Formula	Symmetry	System	experiment	Theory	Remark	Result
RuTiZrCa3O9	Amm2, #38	-	-	r²SCAN	-	total magnetic moment per atom 0.13 μ_B/atom
Mg5Sb4O15	P1	-	-	r²SCAN	-	rigidity modulus 100 GPa; Young's modulus 249 GPa
Mg5La4Sr	P4/mmm, #123	-	-	r²SCAN	-	average Bader volume of Sr 25.1 Å^3; average Bader volume of La 33.3 Å^3; average Bader volume of Mg 33.5 Å^3
InCo3Sc4	P4/mmm, #123	-	-	r²SCAN	-	ε2^inter(3 eV) 17; ε2^inter(5 eV) 9.4
Cu3TiTe3Se	R3m	-	-	r2SCAN+rVV10	-	ηQ(Te) 0.36; Vzz at the Se nucleus -12.1 ×10²¹ V/m²; ηQ(Se) 0.00
Ag2ICl	I-42d, #122	-	-	r2SCAN+rVV10	-	average Bader volume of Ag 24.5 Å^3; average Bader volume of I 42.6 Å^3; average Bader volume of Cl 28.2 Å^3
CoSi2	P6/mmm	-	CoSi2 (Fm-3m): volume 12.87 Å³/atom (diffraction)	r²SCAN	-	cell volume per atom 12.1 Å³ per atom
Al3Be8Tc	P3m1, #156	-	-	r²SCAN	-	electronic density of states at the Fermi level N(EF) 0.21 per eV per atom
AlGa2N2As	P3m1, #156	external pressure of 4 GPa	-	r²SCAN	-	lattice parameter a 3.369 angstrom; unit-cell parameter c 16.95 angstrom; crystal density 5.367 g/cm^3; avg. NN distance rNN 2.005 angstrom; shortest Ga nearest-neighbour distance 1.939 angstrom; longest center-to-vertex distance in the Ga coordination polyhedron 2.018 angstrom
Zr2ZnSrN4	Cmcm, #63	-	-	r²SCAN	-	Vzz at the Sr nucleus -3.63 ×10²¹ V/m²; ηQ(Sr) 0.63; abs(CQ) for Sr 26.8 MHz; position of the highest-frequency peak in the strontium NQR spectrum 4.32 MHz; Vzz at the Zn nucleus -2.91 ×10²¹ V/m²; ηQ(Zn) 0.72
La5P4S	I4/mmm	-	-	r2SCAN+rVV10	-	ρ × λ (worst axis) 65.4 ×10⁻¹⁶ Ω m²
Tl2PbNpCl8	P2/m	-	-	r2SCAN+rVV10	-	cohesive energy Ec 3.56 eV per atom; crystal density 5.01 g/cm^3
AgMgP2O7	C2	-	-	r2SCAN and HSE06	signs depend on the cell's orientation	piezo constant e14 -0.62 C/m2; piezo constant e16 -0.04 C/m2; piezo constant e21 -0.09 C/m2; piezo constant e22 -0.01 C/m2; piezo constant e23 0.15 C/m2; piezo constant e25 0.12 C/m2
Ni2MgTeO6	P2_1/c, #14	-	-	r2SCAN+U	-	average Bader volume of Mg 4.9 Å^3; average Bader volume of Ni 9.3 Å^3; average Bader volume of Te 8.3 Å^3; average Bader volume of O 12.1 Å^3
calcite-type GaBO3	-	-	-	optB86b-vdW	-	ΔEf -2.27 eV per atom
AgBaF6	R-3m, #166	-	-	r²SCAN	-	d ln M/d ln V 0.03; hydrostatic bulk modulus 55.6 GPa
TaSiAs	P4/nmm, #129	dilute point defect B_Si	-	r²SCAN	with a chemical potential of -0.37 eV for the replaced atom	solution enthalpy referenced to the pure solute element 0.45 eV
V3Ta2Si	R-3m, #166	-	-	r²SCAN	-	absorptive part ε2 of the interband dielectric function averaged from 800 to 2500 nm 51
Sn2InYBr8	P2/m, #10	Mössbauer signal from 119Sn nuclei	-	r2SCAN+rVV10	-	Sn isomer shift δ (vs. CaSnO3 or SnO2) 4.19 mm/s; electric quadrupole splitting at the tin nucleus 0.35 mm/s; Vzz at the Sn nucleus -4.14 ×10²¹ V/m²; ηQ(Sn) 0.30
olivine-type MnCaGeO4	-	temperature: 600 K	-	r2SCAN+U	-	upper cut-off frequency enclosing 50% of the integrated spectral thermal conductivity κ(ω) 55 cm⁻¹; upper cut-off frequency enclosing 90% of the integrated spectral thermal conductivity κ(ω) 152 cm⁻¹
BaMgF4	Cmc21	-	optical gap 9.5 eV (absorption onset from transmission and excitation spectra)	HSE	-	calculated electronic band gap 9.31 eV
SnZnAg2Te2S2	Fmm2, #42	holes	-	HSE06 with spin–orbit coupling	-	thermopower at 600 K for a doping level of 1e+18 cm⁻³ -16 uV/K; thermopower at 600 K for a doping level of 1e+19 cm⁻³ 358 uV/K; thermopower at 600 K for a doping level of 1e+20 cm⁻³ 270 uV/K; thermopower at 600 K for a doping level of 1e+21 cm⁻³ 88 uV/K
Cd2HgS3	Cmc2_1, #36	point defect Nd_Hg	-	HSE	4f levels left out	trap level Et − Ev (0/+) 1.60 eV; donor ionization energy (0/+) 0.01 eV
Ag3PS4	Pmn2_1, #31	point defect Li_i, in the growth environment that most promotes this defect	-	r2SCAN with HSE06 band edges	further charges may be stable	charge-state +1 formation energy (EF at the VB maximum) -0.11 eV
LaMnSbO	P4/nmm	at 600 K	-	r²SCAN	-	median group velocity vg of the heat carriers in the direction of maximum thermal conductivity 1.6 km/s; median heat-carrier lifetime in the most thermally conductive direction 6.1 ps
Bi2Sb2S3Se3	-	neutral Se vacancy (next to 3 Bi and 2 Sb) in a sheet, 30-atom cell	-	HSE	-	CBM depth below vacuum 4.20 eV
Na2S·5H2O	Cmcm, #63	-	-	r2SCAN+rVV10	-	average Bader volume of Na 8.7 Å^3; average Bader volume of O 19.2 Å^3; average Bader volume of H 2.2 Å^3; average Bader volume of S 33.0 Å^3
Sn2Ni2Mg	Pmmn, #59	Mössbauer signal from 119Sn nuclei	-	r²SCAN	-	average Mössbauer isomer shift (IS) referenced to CaSnO3 or SnO2 1.67 mm/s
Mg2CdZnO4	I-42m	+2.4% biaxial strain in the (001) plane, other dimensions held	-	r2SCAN+D3(BJ)	without LO-TO splitting	highest optical phonon frequency at Γ 504 cm⁻¹
Na4HgSb2	R-3m	-	-	HSE	-	calculated minimum direct band gap 1.48 eV; calculated electronic band gap Eg with SOC included 1.05 eV; calculated smallest direct gap including spin–orbit coupling (SOC) 1.30 eV
VMo2AlN4	P3m1	-	-	PET-OMAD-S (machine-learned potential)	-	cell volume per atom 11.2 Å³ per atom
VMnFr2S4	C2/c, #15	-	-	r2SCAN+rVV10	-	E(VB) − E(VB−1) in the spin channel of the valence-band maximum 0.53 eV